compound  space group  case  theory  remark  result  experimental value
fluorite-type PtSn2  Fm-3m  (100) surface, ending in half a plane of Pt over 2 Sn  r2SCAN meta-GGA  -  outward relaxation of surface Pt atoms relative to the slab center -0.75 Å  -
layered double perovskite Cs₄CdSb₂Cl₁₂  -  -  r2SCAN+rVV10  -  conduction-band density-of-states effective mass 1.1 m₀; conduction-band effective DOS at 300 K 2.9e+19 cm⁻³; energy offset of the second conduction band from the first 0.97 eV; hole effective mass 1.4 m₀; hole DOS effective mass 4.1 m₀; hole effective density of states (Nv) at 300 K 2.1e+20 cm⁻³  -
Ti₃ZnCN  #164  -  r2SCAN meta-GGA  -  Im ε_inter at ħω = 3 eV 12; Im ε_inter at ħω = 5 eV 11  -
Ag₃MgF₆  #14  -  r2SCAN meta-GGA  -  rate of change of the band gap with pressure 14.2 meV/GPa; calculated hydrostatic deformation potential of the gap (dE_g/dlnV) -1.02 eV; calculated change in the smallest direct energy gap per unit volumetric strain -0.80 eV; d ln M/d ln V 0.10; hydrostatic bulk modulus 71.7 GPa  -
CoRhIr  #44  193Ir Mössbauer effect  r2SCAN meta-GGA  -  δ(Ir) relative to metallic Ir 0.74 mm/s  -
CaIr₂O₆  #162  -  r2SCAN meta-GGA  -  electron effective mass in the ab plane 3.1 m₀; electron effective mass along the c axis 6.3 m₀  -
zinc blende BAs  -  -  B3LYP  -  lattice constant a 4.822 Å  a = 4.777 Å (cubic, 298 K)
Cu2CdSnS2Se2  Fmm2  -  DFT-LDA  -  calculated E_gap 0.0 eV  -
NaYS₂  #166  600 K  r2SCAN meta-GGA  -  median speed of the phonons responsible for heat conduction along the hardest heat-flow direction 1.9 km/s; median lifetime of heat-carrying phonons along the direction of lowest thermal conductivity 6.1 ps  -
La₃RhGa₃Si₂  #189  -  r2SCAN meta-GGA  -  average Bader volume per La atom 22.1 Å³; average Bader volume per Rh atom 22.1 Å³; average Bader volume per Ga atom 19.1 Å³; average Bader volume per Si atom 25.8 Å³  -
CdSnSe2  P4/mmm  on the lattice of CdHgSe2  r2SCAN meta-GGA  -  lowest Γ-point phonon frequency excluding acoustic modes (imaginary reported as negative) 46.41 cm^-1  -
Fe₃Co₃Pt₂  #99  -  EAM (force field)  doubtful: it relaxed to a cell whose proportions differ from the given one's by over 8%  polycrystalline shear modulus in the Voigt-Reuss-Hill approximation 58.35 GPa; isotropic Young's modulus in the Voigt–Reuss–Hill (VRH) scheme 160.1 GPa; elastic constant C11 256.8 GPa; elastic constant C12 201.9 GPa; elastic constant C13 194.0 GPa; elastic constant C33 207.8 GPa  -
ScNiBi₂  #129  -  r2SCAN meta-GGA  -  atomic volume 22 Å³ per atom  -
P-3m1 Ta2C(10-10) on Fm-3m HoN(100)  -  -  r2SCAN+rVV10  -  shortest nearest-neighbor distance across the interface 2.09 Å; interface dipole potential step ΔV 1.48 eV  -
Sn₂OF₂  #137  -  r2SCAN meta-GGA  -  hydrostatic bulk modulus 34.9 GPa  -
Ca2BeSiF2  P63/mmc  -  r2SCAN, of the electrons alone, at long wavelengths  -  Δn 0.853; refractive index 2.565  -
Ti₂PTe₂  #166  -  r2SCAN+D4  -  atomic volume 22 Å³ per atom  -
LiMgIn₃As₄  #115  -  HSE06 hybrid DFT  -  calculated E_gap 0.8 eV  -
RaAg6Se4  I4/mmm  -  r2SCAN meta-GGA  -  solar absorptance at zero transmittance 71 %; visible light transmittance of a 10 nm film 50 %; spectral width of the hyperbolic regime 0.00 eV; average interband ε₂ between 800 and 2500 nm 3.9  -
LaMnIrP₂  #22  -  MACE-MPA-0 (machine-learned potential)  -  lowest Γ-point phonon frequency excluding acoustic modes (imaginary reported as negative) 35.57 cm^-1  -
CdPtSn₂O₆  #65  under uniaxial strain of +0.75% in the [001] direction  r2SCAN meta-GGA  -  maximum first-shell bond length around oxygen 2.352 Å; avg. transverse strain εT -0.182 %  -
Hf₂Ti₂O  #123  under uniaxial strain of -1% in the [110] direction  DFT (PBEsol)  -  lowest Γ-point phonon frequency excluding acoustic modes (imaginary reported as negative) 125.0 cm^-1  -
Ta₃V₈Mo  #156  -  r2SCAN meta-GGA  -  CIELAB lightness 83; a* value -1; CIE b* 1; chroma (C*ab) 2  -
Co₃Pt₆Cu₂Ni  #12  -  MACE-MPA-0 (machine-learned potential)  -  speed of sound (shear waves, polycrystal) 2.395 km/s; θD from elastic constants 332.9 K  -
Y2NiCoO6  P21/c  at 600 K  r2SCAN+U  -  lattice heat conductivity 3.8 W/m·K; isotope-pure lattice thermal conductivity (LTC) 3.8 W/m·K; κph with boundary scattering for 100 nm grains 3.2 W/m·K; phonon thermal diffusivity 1.0 mm²/s; isochoric volumetric heat capacity 3.63 MJ/(m³ K); specific-heat-weighted anharmonic phonon linewidth in percent of frequency 3.6  -
hexagonal AuSn(101̄1) on tetragonal Sr₄P₂O(001)  -  -  r2SCAN+rVV10 with HSE06 band edges  this method failed a lab check: a barrier's change between two metals on one substrate  n-type barrier height 0.764 eV; p-type barrier height 1.14 eV  -
W₂Ni  #65  -  r2SCAN meta-GGA  without LO-TO splitting  ω_max(Γ) 225 cm^-1  -
TaAs  #109  -  r2SCAN meta-GGA  -  optical reflectivity R at 450 nm 45 %; optical reflectivity R at 550 nm 47 %; optical reflectivity R at 633 nm 48 %; optical reflectivity R at 650 nm 48 %  -
3R-WS₂  #160  -  r2SCAN+rVV10  -  conduction-band density-of-states effective mass 2.0 m₀; conduction-band effective DOS at 300 K 7e+19 cm⁻³; energy offset of the second conduction band from the first 0.88 eV; hole effective mass 0.67 m₀; hole DOS effective mass 0.66 m₀; hole effective density of states (Nv) at 300 K 1.4e+19 cm⁻³  WS2 (single layer, P63/mmc): hole mass = 0.4 m_e (monolayer, film, 110 K, ARPES)
Sc3B3N  Cmcm  (010) surface  DFT (PBEsol)  -  specific surface energy 1.3 J m-2  -
W₇MoSe₁₆  #187  Se_Mo  HSE06 hybrid DFT  -  (+/0) thermodynamic transition level above the valence band edge 0.08 eV; (+/0) thermodynamic transition level below the conduction band edge 1.40 eV; (0/−) thermodynamic transition level above the valence band edge 0.94 eV; (0/−) thermodynamic transition level below the conduction band edge 0.54 eV  -
Y₆Zn₃AlGa₂  #71  under uniaxial strain of +1.2% in the [001] direction  PET-OMat-S (machine-learned potential)  -  E_strain 0.967 meV atom⁻¹; uniaxial stress (tension positive) 1.108 GPa  -